Computed values

Within r2SCAN+rVV10, CDW phase of 1T-TiSe2 is found to have an E above hull of 0.0 meV/atom, an E_coh of 4.74 eV per atom, a Fermi-level density of states of 0.08 per eV per atom, a Sommerfeld constant without mass enhancement of 0.57 mJ/(mol K²) and a theoretical density of 5.16 g/cm³. Measurements on TiSe2 (P-3m1) find a cohesive energy of 4.49 eV per atom (heats of formation). Measurements on TiSe2 (hexagonal, P-3m1) find a density of 5.26 g/cm³.

Within r2SCAN meta-GGA, Rh9Fe2Cr (P4/mmm, no. 123) is found to have an E above hull of 9 meV/atom, an E_coh of 5.27 eV per atom, a Fermi-level density of states of 0.82 per eV per atom, a Sommerfeld constant without mass enhancement of 23.3 mJ/(mol K²) and a theoretical density of 11.17 g/cm³.

Sr3Pd7Sn2 (R-3m) was studied in r2SCAN meta-GGA, where its E above hull equals 48 meV/atom, its E_coh equals 4.03 eV per atom, its Fermi-level density of states equals 0.41 per eV per atom, its Sommerfeld constant without mass enhancement equals 11.5 mJ/(mol K²), its theoretical density equals 8.24 g/cm³ and its SOC-corrected formation energy equals -0.643 eV per atom.

Ga7Ni2Y2Ge (I4mm, no. 107) was studied in PBEsol+DMFT at 600 K with a fixed double counting, where its proportion of states on the magnetic ions at the poorer edge of the DMFT band gap, defined as 0 if the gap is absent or set by a broad band equals 0.00 % and its electronic heat capacity coefficient by DMFT equals 11.3 mJ/(mol K²).

Within PBEsol+DMFT, the GaCuPdLa(11-20) surface (R3m, no. 160) (4.3 Å film) is found to have a Sommerfeld coefficient γ of 10.520 mJ/(mol K²).

Pd9CrNb2 (P4/mmm, no. 123) was studied in r2SCAN meta-GGA, where its E above hull equals 18 meV/atom, its E_coh equals 4.78 eV per atom, its Fermi-level density of states equals 0.28 per eV per atom, its Sommerfeld constant without mass enhancement equals 7.9 mJ/(mol K²) and its theoretical density equals 10.89 g/cm³.

Within r2SCAN meta-GGA, AlIr2TaSr (I-4m2, no. 119) is found to have an E above hull of 53 meV/atom, an E_coh of 6.19 eV per atom, a Fermi-level density of states of 0.67 per eV per atom, a Sommerfeld constant without mass enhancement of 7.90 mJ/(mol K²), a theoretical density of 11.25 g/cm³ and a SOC-corrected formation energy of -0.666 eV per atom.

ZnCu6O8 (Fm-3m, no. 225) was studied in PBEsol+DMFT, where its Sommerfeld coefficient γ equals 49.44 mJ/(mol K²).

Within r2SCAN, harmonic, at constant volume, SnIrTa (P42/mmc, no. 131) is found to have a lattice specific heat at 298 K in the harmonic approximation (r2SCAN) of 71.4 J/(mol K).

Within r2SCAN meta-GGA, Ba3TiIr2O9 (P63/mmc) is found to have a phonon entropy Sph(50 K) of 30 J/(mol K), a phonon entropy Sph(100 K) of 100 J/(mol K), a phonon entropy Sph(200 K) of 240 J/(mol K), a phonon entropy Sph(298 K) of 352 J/(mol K), a phonon entropy Sph(600 K) of 586 J/(mol K) and a phonon entropy Sph(1000 K) of 771 J/(mol K).

α-Mo3Gd2O12 was studied in r2SCAN+U+rVV10, quasi-harmonic to first order, at constant pressure, with the electrons' part, if any, where its CP (r²SCAN+U, T = 300 K) equals 316 J/(mol K).

RhCr2Te4 (Fdd2, no. 43) was studied in r2SCAN meta-GGA, where its E above hull equals 57 meV/atom, its E_coh equals 3.46 eV per atom, its Fermi-level density of states equals 0.34 per eV per atom, its Sommerfeld constant without mass enhancement equals 5.67 mJ/(mol K²), its theoretical density equals 7.07 g/cm³ and its SOC-corrected formation energy equals -0.386 eV per atom.

SnSi5C6 (C222, no. 21) was studied in r2SCAN meta-GGA, where its lowest Γ-point phonon frequency excluding acoustic modes (imaginary reported as negative) equals 203.0 1/cm, its average linear CTE at room temperature equals 2.672 ppm/K, its Grüneisen constant γ at room temperature equals 0.789, its constant-pressure heat capacity at room temperature equals 171.7 J/(mol K) and its 298.15 K entropy equals 118.49 J/(mol K).

MgHo2Ge2 (P4/mbm, no. 127) was studied in r2SCAN meta-GGA, where its E above hull equals 0.0 meV/atom, its Fermi-level density of states equals 0.25 per eV per atom, its Sommerfeld constant without mass enhancement equals 2.95 mJ/(mol K²) and its theoretical density equals 7.59 g/cm³.

Within r2SCAN meta-GGA, TiZrCSe (P63mc, no. 186) is found to have an E above hull of 28 meV/atom, an E_coh of 6.41 eV per atom, a Fermi-level density of states of 0.23 per eV per atom, a Sommerfeld constant without mass enhancement of 2.16 mJ/(mol K²) and a theoretical density of 6.38 g/cm³.

Within DFT-LDA, BeO (Pm-3n, no. 223) is found to have a lowest Γ-point phonon frequency excluding acoustic modes (imaginary reported as negative) of 325.1 1/cm, an average linear CTE at room temperature of 3.493 ppm/K, a Grüneisen constant γ at room temperature of 0.729, a constant-pressure heat capacity at room temperature of 26.16 J/(mol K) and a 298.15 K entropy of 15.718 J/(mol K). When BeO (P63mc) is measured, the Grüneisen parameter is 1.19 (298 K) and the heat capacity is 26.2 J/(mol K) (ceramic, 99.9% BeO). When BeO (bromellite, P63mc) is measured, the standard entropy is 3.38 cal/(mol K) (298 K). When BeO (wurtzite, P63mc) is measured, the linear thermal expansion coefficient is 9 10⁻⁶/K (ceramic).

Within r2SCAN meta-GGA, amorphous NiPd alloy (remark: a learned potential made the glass; some cells are partly ordered) is found to have a DOS(EF) of 2.4 per eV per atom and a noninteracting Sommerfeld coefficient of 6.9 ×10⁻⁴ k_B/K per atom.

Ce2Ga2IBr (P3m1) was studied in r2SCAN+rVV10, where its E above hull equals 3 meV/atom, its E_coh equals 4.26 eV per atom, its Fermi-level density of states equals 0.09 per eV per atom, its Sommerfeld constant without mass enhancement equals 1.32 mJ/(mol K²) and its theoretical density equals 5.80 g/cm³.

Within r2SCAN meta-GGA, CuCo2Sc3 (P4/mmm, no. 123) is found to have an E above hull of 0.0 meV/atom, an E_coh of 4.54 eV per atom, a Fermi-level density of states of 0.55 per eV per atom, a Sommerfeld constant without mass enhancement of 7.74 mJ/(mol K²) and a theoretical density of 5.44 g/cm³.

InRh2Ta2 (I4/mmm, no. 139) was studied in PBEsol+DMFT, where its Sommerfeld coefficient γ equals 9.840 mJ/(mol K²).

Within r2SCAN, harmonic, Al2CaO4 (P21/m, no. 11) is found to have an upper bound over lower bound of the lowest forbidden phonon frequency range (DFT-r2SCAN, 1 if there is none) of 1, a phonon zero-point energy computed with the r2SCAN functional of 82.7 meV/atom and a lattice vibrational entropy (r2SCAN, T = 298 K) of 89.6 J/(mol K). In experiments on Al2CaO4 (P21/c), the standard entropy is 114 J/(mol K) (298 K).

Within PBEsol+DMFT, CoIrTi6 (I4/mmm, no. 139) (+6.75% shear strain between [110] and [001]) is found to have a Sommerfeld coefficient γ of 35.520 mJ/(mol K²).

ZrSe2O6 (P21/c, no. 14) was studied in r2SCAN meta-GGA, where its phonon entropy Sph(50 K) equals 26.1 J/(mol K), its phonon entropy Sph(100 K) equals 68.4 J/(mol K), its phonon entropy Sph(200 K) equals 145.8 J/(mol K), its phonon entropy Sph(298 K) equals 207.9 J/(mol K), its phonon entropy Sph(600 K) equals 341.1 J/(mol K) and its phonon entropy Sph(1000 K) equals 449.1 J/(mol K).

Within r2SCAN+rVV10, a-Te-Sb-As-Se (27 at.% Sb, 17 at.% As and 6 at.% Se, balance Te) (remark: a learned potential made the glass) is found to have a vibrational entropy at room temperature of 5.83 k_B per atom and a ZPE of 18.8 meV/atom.

Within r2SCAN+rVV10, Ta2Te3 (C2/m, no. 12) is found to have an E above hull of 0.0 meV/atom, an E_coh of 5.26 eV per atom, a Fermi-level density of states of 0.32 per eV per atom, a Sommerfeld constant without mass enhancement of 3.75 mJ/(mol K²), a theoretical density of 9.34 g/cm³ and a SOC-corrected formation energy of -0.418 eV per atom.

Ag2S (P212121, no. 19) was studied in DFT (PBEsol), where its lowest Γ-point phonon frequency excluding acoustic modes (imaginary reported as negative) equals 36.74 1/cm, its average linear CTE at room temperature equals 23.20 ppm/K, its Grüneisen constant γ at room temperature equals 2.821, its constant-pressure heat capacity at room temperature equals 76.29 J/(mol K) and its 298.15 K entropy equals 128.70 J/(mol K). Measurements on Ag2S (P21/c) find a heat capacity of 75.5 J/(mol K) (298.15 K) and a standard entropy of 140 J/(mol K) (298.15 K, evaluated compilation). Measurements on Ag2S (acanthite, P21/c) find a linear thermal expansion coefficient of 16.8 10⁻⁶/K (293 to 450 K, bulk, from relative elongation).

Within r2SCAN meta-GGA, Fe2Zr2Si2C (C2/m, no. 12) is found to have an E above hull of 52 meV/atom, an E_coh of 6.02 eV per atom, a Fermi-level density of states of 0.29 per eV per atom, a Sommerfeld constant without mass enhancement of 4.83 mJ/(mol K²) and a theoretical density of 6.14 g/cm³.

IrCoHf2Zr2Si4 (C222, no. 21) (on the lattice of Zr2Ta2CoIrSi4) was studied in PBEsol+DMFT, where its Sommerfeld coefficient γ equals 21.93 mJ/(mol K²).

ZnRhV (P4/nmm, no. 129) was studied in r2SCAN meta-GGA, where its E above hull equals 6 meV/atom, its E_coh equals 4.28 eV per atom, its Fermi-level density of states equals 0.47 per eV per atom, its Sommerfeld constant without mass enhancement equals 3.33 mJ/(mol K²) and its theoretical density equals 9.06 g/cm³.

CrWB8 (Pmn21) (at 8 GPa) was studied in PBEsol+DMFT, where its Sommerfeld coefficient γ equals 2.66 mJ/(mol K²).

Within PBEsol+DMFT, the Ag2RhMg6(0001) surface (P-3m1, no. 164) (8.7 Å film) is found to have a Sommerfeld coefficient γ of 7.092 mJ/(mol K²).

δ-InNi (Pm-3m, no. 221) was studied in r2SCAN meta-GGA, where its E above hull equals 106 meV/atom, its E_coh equals 3.64 eV per atom, its Fermi-level density of states equals 0.43 per eV per atom, its Sommerfeld constant without mass enhancement equals 2.00 mJ/(mol K²) and its theoretical density equals 9.54 g/cm³.